{"compound": "HfV3S6", "space_group": "R-3", "method": "HSE", "cell volume per atom [Å³/atom]": 19}
{"compound": "GaAlNAs", "space_group": "Cc", "method": "r²SCAN", "cell volume per atom [Å³/atom]": 16}
{"compound": "CaZnGa3", "space_group": "I-4m2", "method": "HSE", "cell volume per atom [Å³/atom]": 20}
{"compound": "cubic HfIrMnRh", "space_group": "#216", "method": "r²SCAN", "cell volume per atom [Å³/atom]": 16}
{"compound": "tetragonal BGa3P4", "space_group": "#115", "system": "P-4m2 ordered phase", "method": "GFN1-xTB (tight binding)", "cell volume per atom [Å³/atom]": 20}
{"compound": "tetragonal CdMgPt2", "space_group": "#139", "method": "HISS+SOC", "cell volume per atom [Å³/atom]": 16}
{"compound": "monoclinic MgPb3Se6Sn2", "space_group": "#12", "system": "pressure: 4 GPa", "method": "HSE", "cell volume per atom [Å³/atom]": 26}
{"compound": "orthorhombic PS4Sc5", "space_group": "#71", "method": "r²SCAN", "cell volume per atom [Å³/atom]": 18}
{"compound": "monoclinic C12H16CdN2O8", "space_group": "#12", "system": "pressure: 1.5 GPa", "method": "rVV10", "cell volume per atom [Å³/atom]": 9, "measured": "C12H16CdN2O8 (C2/m) at ambient pressure: volume 9.86 Å³/atom (293 K, diffraction)"}
{"compound": "monoclinic RaCmF5", "space_group": "#15", "method": "r²SCAN", "cell volume per atom [Å³/atom]": 17}
{"compound": "triclinic Li6O7Pb2", "space_group": "#2", "method": "r²SCAN", "cell volume per atom [Å³/atom]": 11}
{"compound": "Ruddlesden–Popper CdCl4Cs2", "space_group": "#139", "method": "GGA-PBEsol", "cell volume per atom [Å³/atom]": 33, "measured": "volume 33.36 Å³/atom (diffraction)"}
{"compound": "orthorhombic O9S2Zn3", "space_group": "#63", "method": "r²SCAN", "cell volume per atom [Å³/atom]": 12, "measured": "O9S2Zn3 (P21/m): volume 12.29 Å³/atom (diffraction)"}
{"compound": "trigonal MnO6SeSr", "space_group": "#149", "method": "r2SCAN+U", "cell volume per atom [Å³/atom]": 13}
{"compound": "orthorhombic Cr3Mn5", "space_group": "#65", "method": "r²SCAN", "cell volume per atom [Å³/atom]": 14}
{"compound": "trigonal AlCo7RuTa3", "space_group": "#156", "method": "HSEsol", "cell volume per atom [Å³/atom]": 13}